* BaMg₄GeSi₂ in P4/mmm: r2SCAN average volume per atom 23.0 A^3/atom
* BiCoO3 in Pnma: r2SCAN+U largest site-resolved magnetic moment 2.90 μ_B, spontaneous magnetization 0.00 T, magnetic energy difference ΔE = E_other − EFM (lowest-energy other order) -40 meV per magnetic atom; vs experiment: BiCoO3 (tetragonal, P4mm): ordered moment 2.93 μB (for Co, 300 K)
* Hg₂W₂O₇ in P1̄: an independent-particle absorption spectrum (r2SCAN, shifted to HSE06's gap) optical anisotropy Δn (589 nm) 0.314, refractive index at 589 nm 2.30, theoretical optical absorption edge minus bandgap 0.00 eV
* Cs₂Zr₂O₅ in P6̄m2: r2SCAN theoretical direct gap Eg^dir 3.04 eV
* 1T-FeCl₂ in P3̄m1, ultrathin sheet, 4 layers: rev-vdW-DF2 energy of cleavage 0.25 J/m²
* Sr2NiO3Cl in P4/nmm: r2SCAN+rVV10 crystal density 5.02 g/cc, E_hull (compound itself excluded from the hull) 5 meV atom⁻¹, cohesive energy (E_coh) 5.08 eV/atom, DOS at the Fermi level 0.17 per eV per atom
* Mn7ThO12 in Im-3: r2SCAN crystal density 6.38 g/cc, E_hull (compound itself excluded from the hull) 44 meV atom⁻¹, cohesive energy (E_coh) 5.48 eV/atom, DOS at the Fermi level 0.18 per eV per atom
* AgCdAl8 in P4mm: r2SCAN Allen–Dynes logarithmic average frequency 21.2 meV, r2SCAN London penetration depth λL in the clean limit 26 nm, r2SCAN superconducting coherence length in the clean limit 2080 nm, λ⟨ω²⟩ (r2SCAN) 309 meV²
* Sc₂Ru in I4/mmm: PBE net magnetic moment μ 0.00 μ_B/atom
* NbWMo₂ in Cmmm: PET-OMat-S (machine-learned potential) min. optical phonon freq. at Γ (imag. as negative) 96.68 cm^-1
* NiWO₄ in Cmmm, spins alternating (110) planes: rev-vdW-DF2 crystal density 8.046 g/cc, mean distance to the closest neighbouring atom 1.936 Å
* RbThCuS3 in Cmcm: PBEsol εs 11.5
* Ba2MoO5 in Pna21: HSE06 theoretical direct gap Eg^dir 4.20 eV
* perovskite KTaO₃, at 5 GPa: PBEsol theoretical smallest direct gap 2.740 eV; vs experiment: KTaO3 (Pm-3m) at ambient pressure: smallest direct gap 4.35 eV (single crystal, spectroscopic ellipsometry)
* half-Heusler VCoSn: PBEsol bulk modulus 166 GPa
* AlBP₂ in R3m: PBEsol average volume per atom 15.9 A^3/atom
* zinc-blende AlP in F-43m: PBEsol on HSE06 bands with spin–orbit coupling electron mobility averaged over all directions at 300 K 525.2 cm²/Vs, directionally averaged hole mobility at 300 K 96.84 cm²/Vs; vs experiment: electron mobility 80 cm²/(V s) (zincblende, 300 K, high-purity)
* TlCuCl2F in Cmme: r2SCAN+rVV10 average volume per atom 20.1 A^3/atom
* BePtSe₂ in P4₂/mmc, temperature: 300: Boltzmann equation in PET-MAD, on a structure that the potential relaxed and DFT didn't wave-like tunneling fraction of κL at 300 K from the Boltzmann transport equation with a machine learning potential 0.0 %, four-phonon scattering fraction for heat-carrying phonons at 300 K (BTE, MLIP) 7 %, MLIP-BTE mean free path Λ50 at 50% thermal conductivity accumulation at 300 K 170.7 nm
* TlLuSe₂ in R3̄m: DD-r2SCANH with spin-orbit coupling excess of the smallest direct bandgap over the fundamental bandgap at the DD-r2SCANH level 1.14 eV
* CaB₆ in Pm3̄m: MS2 (remark: doubtful: it includes the strain energy of another functional's geometry) formation energy -0.41 eV/atom; vs experiment: formation enthalpy -28.6 kcal/mol (298 K)
* Sn3Ge3N8 in R-3m, In substituting for Ge (4-fold site), 1 in 6: LDA (remark: doubtful) theoretical largest energy gap near the Fermi level 0.539 eV
* ScZrGe in Pnma: r2SCAN average volume per atom 21.1 A^3/atom
* Li₂CaGeO₄ in I4̄2m: rigid-ion Morse (force field) average volume per atom 11.0 A^3/atom; vs experiment: volume 10.89 Å³/atom (diffraction)